First-principles data

r2SCAN meta-GGA predicts that CsRh5ZnP2 in P4/mmm has a net magnetic moment of 0.00 μB/atom.
r2SCAN meta-GGA predicts that Zr5Si3N in P63/mcm has a formation energy of -1.17 eV/atom.
PBEsol+DMFT at 600 K with a fixed double counting predicts that Ba2FeSnO6 in P4/mmm (double counting: fixed, kelvin: 600) has a magnetic ions' share of the states at the poorer edge of the gap by DMFT, taken as 0 if there is no gap or a wide band sets it of 0.0 %.
r2SCAN meta-GGA predicts that ZrGeSi2 in Cmcm has a formation energy of -0.33 eV/atom.
GGA-PBEsol predicts that TiTaGe2 in P4mm has a resistivity times mean free path, ρλ (mean over directions) of 9.926 10⁻¹⁶ Ω m², a resistivity times mean free path, ρλ (in the basal plane) of 8.229 10⁻¹⁶ Ω m², a resistivity times mean free path, ρλ (along c) of 16.89 10⁻¹⁶ Ω m², a Poisson's ratio (Hill average) of 0.262, a longitudinal speed of sound in a polycrystal of 5.199 km/s and a transverse speed of sound in a polycrystal of 2.953 km/s.
r2SCAN meta-GGA predicts that LiRh4S8 in P-3m1 has a net magnetic moment of 0.00 μB/atom.
r²SCAN with the coupling to phonons gives NbZnAl2 in P4/mmm a Sommerfeld coefficient γ in r2SCAN of 4.75 mJ/(mol K²).
r2SCAN meta-GGA predicts that CaC2-I has a lattice constant a of 3.872 Å, a lattice constant c of 6.406 Å, a density of 2.216 g/cm³, a mean distance to the nearest neighbour of 1.695 Å, a shortest distance from Ca to its first shell of neighbours of 2.576 Å and a longest distance from Ca to its first shell of neighbours of 2.809 Å. When it is measured, a = 3.87, c = 6.37 Å (C11 tetragonal) and the density is 2.22 g/cm³ (C11 tetragonal).
HSE06 hybrid DFT gives SrI2 in Pnma a calculated band gap of 4.38 eV.
rev-vdW-DF2 gives a sheet of α-SnSe in Pnma (3 layers) (remark: doubtful) a cleavage energy of 0.48 J/m2.
optB86b-vdW predicts that NbSiC2 in P3m1 has a formation energy of -0.04 eV/atom.
Buckingham (force field) predicts that anatase (TiO2) (at 3 GPa) has a volume of 11.1 Å³/atom. Experiment gives TiO2 (I41/amd) at ambient pressure a volume of 11.36 Å³/atom (diffraction).
r²SCAN+rVV10 predicts that RbNa2BP2 in I4/mmm has a formation energy of -0.50 eV/atom.
r2SCAN meta-GGA predicts that β-Ba2TiO4 has a formation energy of -3.29 eV/atom. Experiment gives it a formation enthalpy of -3.321 eV per atom.
r²SCAN with spin-orbit coupling, self-consistent gives ThCo2 in P6/mmm a self-consistent anisotropy constant K in r2SCAN of 7.45 MJ/m³ and a self-consistent anisotropy energy per magnetic atom in r2SCAN of 1.303 meV.
GGA-PBE predicts that 27R-SiC in R3m has a formation energy of -0.20 eV/atom. In the lab, SiC (phase not stated) shows a formation enthalpy of -65.3 kJ/mol (298 K).
r2SCAN meta-GGA predicts that TiCu2Zn in Fm-3m has a density of 7.64 g/cm³, an energy above competing phases of -24 meV/atom, a cohesive energy of 3.68 eV/atom and a states at Fermi level of 0.39 per eV per atom.
HSE06 hybrid DFT predicts that NaLuF4 in I41/amd has a calculated least direct gap of 9.04 eV.
GGA-PBE predicts that Heusler Co2FeIn has a volume of 13.3 Å³/atom. As measured, it has a volume of 11.67 Å³/atom (diffraction).
GGA-PBEsol predicts that La3SbSe3 in R3c has a calculated band gap of 0.47 eV.
rev-vdW-DF2 predicts that LiAl(CN2)2 in C222 has a density of 1.88 g/cm³.
r²SCAN, without spin-orbit coupling, averaged at 300 K predicts that K3Cu3P2 in R-3m has a mean hole mass of 1.32 mₑ.
GGA-PBEsol gives δ-AuSn (ε_biax = +3% in the (11-20) plane) a volume of 22.9 Å³/atom. In the lab, unstrained AuSn (P63/mmc) shows a volume of 22.35 Å³/atom (diffraction).
r2SCAN meta-GGA gives MgAgSb in F-43m a density of 5.88 g/cm³, an energy above competing phases of 197 meV/atom, a cohesive energy of 2.47 eV/atom and a states at Fermi level of 0.39 per eV per atom.